r²SCAN gives VCoPdPt in I-4m2 an E$_{hull}$ of 83 meV per atom, a cohesive energy of the solid of 5.09 eV per atom, a density of states at the Fermi level of 0.51 per eV per atom, a γ$_{bare}$ of 4.84 mJ/(mol K²), a crystallographic density D$_{x}$ of 12.45 g/cc and an energy of formation including the spin-orbit interaction of -0.285 eV per atom.
GGA-PBEsol gives YVO4 in I41/amd an isotropically averaged linear thermal expansion coefficient (TEC) at room temperature of 3.829 ×10⁻⁶ K⁻¹, a Grüneisen parameter at room temperature of 0.667, a heat capacity at room temperature under constant pressure of 111.78 J/(mol K) and a S at 298.15 K of 115.56 J/(mol K). In the lab, it shows a linear thermal expansion coefficient of 7.3 10⁻⁶/K and a heat capacity of 115 J/(mol K) (zircon, 298 K).
r²SCAN predicts that ThCr2Si2-type BaRu2As2 in I4/mmm has an E$_{hull}$ of 0.0 meV per atom, a cohesive energy of the solid of 4.89 eV per atom, a density of states at the Fermi level of 0.34 per eV per atom, a γ$_{bare}$ of 4.00 mJ/(mol K²) and a crystallographic density D$_{x}$ of 7.56 g/cc. As measured, it has a Sommerfeld coefficient of 4.9 mJ/(mol K²) (below 8 K, from the heat capacity, on a polycrystal).
r²SCAN predicts that SrLa$_{4}$Pd$_{4}$ in No. 87 has an E$_{hull}$ of 78 meV per atom, a cohesive energy of the solid of 4.44 eV per atom, a density of states at the Fermi level of 0.62 per eV per atom, a γ$_{bare}$ of 13.14 mJ/(mol K²) and a crystallographic density D$_{x}$ of 6.32 g/cc.
PBEsol+DMFT predicts that TaRh$_{2}$Ga in No. 123 has an electronic specific-heat coefficient γ of 4.532 mJ/(mol K²).
PBEsol+DMFT predicts that the (110) surface plane of CoPtCuAl$_{5}$ in No. 99 (film thickness 4.0 Å) has an electronic specific-heat coefficient γ of 21.792 mJ/(mol K²).
r²SCAN gives Y$_{3}$NiPt$_{2}$In$_{3}$ in No. 189 an E$_{hull}$ of 0.0 meV per atom, a cohesive energy of the solid of 4.92 eV per atom, a density of states at the Fermi level of 0.80 per eV per atom, a γ$_{bare}$ of 16.92 mJ/(mol K²), a crystallographic density D$_{x}$ of 9.30 g/cc and an energy of formation including the spin-orbit interaction of -0.962 eV per atom.
r²SCAN gives Pd$_{5}$Cu$_{2}$Au$_{5}$ in No. 12 an E$_{hull}$ of 25 meV per atom, a cohesive energy of the solid of 3.89 eV per atom, a density of states at the Fermi level of 0.41 per eV per atom, a γ$_{bare}$ of 11.6 mJ/(mol K²), a crystallographic density D$_{x}$ of 14.7 g/cc and an energy of formation including the spin-orbit interaction of -0.113 eV per atom.
r2SCAN+DMFT at 600 K with a fixed double counting gives Cr$_{3}$N$_{2}$ in No. 139 (double counting: fixed, bands: r2scan, kelvin: 600) a smaller of the magnetic-ion shares of the valence and conduction band edge states in DMFT, taken as 0 when no gap exists or a wide band sets it of 0.00 % and an electronic heat capacity coefficient by DMFT of 43.5 mJ/(mol K²).
PBEsol+DMFT predicts that ZrNiAs in No. 63 (-0.8% (001) biaxial strain) has an electronic specific-heat coefficient γ of 5.901 mJ/(mol K²).
r²SCAN gives SrAl$_{2}$O(BO$_{3}$)$_{2}$ in No. 167 a lattice vibrational entropy at 50 K of 18 J/(mol K), a lattice vibrational entropy at 100 K of 56 J/(mol K), a lattice vibrational entropy at 200 K of 132 J/(mol K), a lattice vibrational entropy at 298 K of 198 J/(mol K), a lattice vibrational entropy at 600 K of 352 J/(mol K) and a lattice vibrational entropy at 1000 K of 487 J/(mol K).
GGA-PBEsol gives RhSn in No. 194 a lowest ω$_{opt}$(Γ) (< 0 if imaginary) of 146.9 cm-1, an isotropically averaged linear thermal expansion coefficient (TEC) at room temperature of 6.314 ×10⁻⁶ K⁻¹, a Grüneisen parameter at room temperature of 1.332, a heat capacity at room temperature under constant pressure of 48.70 J/(mol K) and a S at 298.15 K of 76.02 J/(mol K).
r²SCAN gives CrTiN$_{2}$ in No. 166 an E$_{hull}$ of 29 meV per atom, a cohesive energy of the solid of 5.81 eV per atom, a density of states at the Fermi level of 0.25 per eV per atom, a γ$_{bare}$ of 2.40 mJ/(mol K²) and a crystallographic density D$_{x}$ of 5.79 g/cc.
GGA-PBEsol predicts that CdGaAsS in No. 160 has a lowest ω$_{opt}$(Γ) (< 0 if imaginary) of 49.25 cm-1, an isotropically averaged linear thermal expansion coefficient (TEC) at room temperature of 5.967 ×10⁻⁶ K⁻¹, a basal-plane linear expansion coefficient α$_{⊥}$ at room temperature of 5.961 ×10⁻⁶ K⁻¹, a linear thermal expansion coefficient parallel to the c axis at room temperature of 5.979 ×10⁻⁶ K⁻¹, a Grüneisen parameter at room temperature of 0.713 and a heat capacity at room temperature under constant pressure of 93.08 J/(mol K).
r²SCAN gives Sc3PtGa2Al3 in P-62m an E$_{hull}$ of 0.0 meV per atom, a cohesive energy of the solid of 4.73 eV per atom, a density of states at the Fermi level of 0.24 per eV per atom, a γ$_{bare}$ of 5.22 mJ/(mol K²), a crystallographic density D$_{x}$ of 5.76 g/cc and an energy of formation including the spin-orbit interaction of -0.924 eV per atom.
r²SCAN gives AgPtF$_{6}$ in No. 2 a heat capacity at 50 K and constant volume of 44.8 J/(mol K), a heat capacity at 100 K and constant volume of 89.6 J/(mol K), a heat capacity at 200 K and constant volume of 141.6 J/(mol K), a heat capacity at 298 K and constant volume of 165.6 J/(mol K), a heat capacity at 600 K and constant volume of 189.6 J/(mol K) and a heat capacity at 1000 K and constant volume of 196.0 J/(mol K).